PbBi2Te2Se2 (No. 166); optB86b-vdW; heat of formation -0.37 eV per atom
YScNi2 (No. 225); PBE; density 5.89 g/cm^3; energy relative to competing phases 62 meV atom⁻¹; cohesive energy 4.87 eV per atom; density of states at the Fermi energy 0.71 per eV per atom
cotunnite-type CdF2; HSE06; mean atomic volume 12.4 Å³ per atom; vs lab value: CdF2 (Fm-3m): volume 13.03 Å³/atom (diffraction)
KVBr3 (P63/mmc); r2SCAN; maximum atomic magnetic moment μ_max 2.49 μ_B; magnetization 0.00 T; energy gain of the FM state over the most stable alternative spin configuration -117 meV per magnetic atom
Cs3Co5Fe2Se10 (No. 119); r2SCAN; magnetization M 0.00 μB/atom
CaB6 (Pm-3m); PET-OMAD-S (machine-learned potential); G_VRH 73.54 GPa; Hill-averaged Young's modulus 188.1 GPa; elastic modulus C11 403.9 GPa; elastic modulus C12 10.95 GPa; elastic modulus C44 32.60 GPa; νH 0.279; vs lab value: Young's modulus 451.11 GPa (293 K)
AlB2-type NbB2, at a pressure of 8 GPa; rev-vdW-DF2; mean atomic volume 9.0 Å³ per atom
InGaSe2, neutral In-on-Ga antisite in a sheet, 48 atoms per supercell; HSE03 (remark: doubtful); electron affinity 3.44 eV
Ba2PBr (No. 166); G₀W₀@r2SCAN (with r2SCAN's spin-orbit coupling added); calculated lowest direct energy gap at the G0W0 level including spin–orbit interaction 2.30 eV; lowest direct bandgap relative to the fundamental bandgap (one-shot GW with spin-orbit interaction) 0.00 eV
Sr2Mg3Ag (No. 166); PBE; density 3.36 g/cm^3; energy relative to competing phases 20 meV atom⁻¹; cohesive energy 1.86 eV per atom; density of states at the Fermi energy 0.75 per eV per atom
2H-CuInO2; PBEsol; lowest optical-branch frequency at the BZ center (negative for an imaginary mode) 36.92 cm⁻¹; lattice thermal conductivity (κxx + κyy + κzz)/3 at 300 K 25.61 W/m-K; 300 K lattice thermal conductivity (LTC) transverse to the c axis 21.64 W/m-K; lattice thermal conductivity in the c direction at 300 K 33.55 W/m-K; average κL at 300 K (isotopically pure) 26.13 W/m-K
LiAl2SbO6 (No. 146); r2SCAN; modulus of rigidity 123.4 GPa; Young's modulus (Y) 303 GPa